DFT results

GeO2 (Cc) / HSE06 / electronic permittivity: 2.52 / refractive index: 1.59 / birefringence: 0.008 / reflectance below the gap: 0.051 / electronic polarisability: 3.88 Å³ per formula unit [experiment: GeO2 (P42/mnm): electronic permittivity 4.4 (along c); GeO2 (amorphous): refractive index 1.607 (at 589 nm); GeO2 (hexagonal, P3121): size of the birefringence 0.04]
CaY3Se4 (Cmmm) / r2SCAN+rVV10 / magnetic moment: 0.0 μB/atom
C18H18N4O8S2Zn (P-1) / HSE06 / calculated band gap: 3.5 eV
GdSn3 (P4/mmm), -1.5% strain applied along the [110] axis / r2SCAN / volume: 26 Å³/atom [experiment: unstrained GdSn3 (Pm-3m): volume 25.46 Å³/atom (diffraction)]
Pt3In2Ge (Cmcm) / r2SCAN / field gradient Vzz (In): -10.0 ×10²¹ V/m² / field gradient's asymmetry (In): 0.33 / quadrupole coupling size (In): 188 MHz / highest NQR line (In): 31.0 MHz / field gradient Vzz (Ge): 5.90 ×10²¹ V/m² / field gradient's asymmetry (Ge): 0.68
Y2HfRh5B2 (P4/mbm) / r2SCAN / field gradient Vzz (B): -0.27 ×10²¹ V/m² / field gradient's asymmetry (B): 0.25 / quadrupole coupling size (B): 0.266 MHz / highest NQR line (B): 0.135 MHz
ScRh2Ge (P4/mmm) / r2SCAN / mean interband ε2 from 800 to 2500 nm: 27
Hf2Au2Zn15 (R-3m) / r2SCAN / interband ε2 (3 eV): 23 / interband ε2 (5 eV): 6.8
MgYNi2Si2(11-20) surface (P-3m1), 8.1 Å slab / HSE06 / density of states within about 0.2 eV of the Fermi level: 0.430 states/eV per atom
FePt2Ni8, (100)-oriented slab, thickness t ≈ 12 Å (ordered-cell indices) / AM05 / magnetic moment: 0.8 μB/atom
AgCu2I4 (P-42m) / PET-MAD-S 1.6 (machine-learned potential) / formation energy: -0.4 eV/atom
NH4SCN (P21/c) / r2SCAN+rVV10 / field gradient Vzz (C): -3.50 ×10²¹ V/m² / field gradient's asymmetry (C): 0.06 / field gradient Vzz (S): 21.5 ×10²¹ V/m² / field gradient's asymmetry (S): 0.05 / quadrupole coupling size (S): 36.0 MHz / highest NQR line (S): 18.0 MHz
SrMnPu2N4 (Cmcm) / r2SCAN / formation energy: -1.2 eV/atom
Han purple (BaCuSi2O6) (I4/mmm) / r2SCAN / largest atomic moment: 0.67 μB / magnetisation: 0.00 T / lead of parallel spins over the best other order: -7 meV per magnetic atom
CoS2 (Pa-3) / PET-OMat (a learned potential that was trained on PBE), at its own relaxed structure and not DFT's / volume: 14 Å³/atom [experiment: volume 14.16 Å³/atom (295 K, diffraction)]
monoclinic NaSbS2 (C2/c), fluorine replacing sulfur, optimal growth conditions for forming the defect / r2SCAN with HSE06 band edges (remark: further charges may be stable) / formation energy with Fermi level at valence band top (charge +1): 0.20 eV / formation energy with Fermi level at valence band top (charge -1): 1.99 eV